ScMgAgI6 [#146] by r2SCAN+rVV10 → mass per unit volume 4.97 g cm⁻³, E_hull (compound itself excluded from the hull) 10 meV atom⁻¹, energy of cohesion 3.06 eV/atom
Sb2Te3 [#62], free-standing 2D crystal, 1-layer by DFT-LDA → energy of cleavage 0.2 J/m²
PdK4Se5 [#51] by HSE06 hybrid DFT → calculated smallest direct gap 1.70 eV
Ga2BaAs2 [#139] by r2SCAN meta-GGA → cell volume per atom 25 Å3/atom [experiment: Ga2BaAs2 (P21/c): volume = 25.62 Å³/atom (200 K, diffraction)]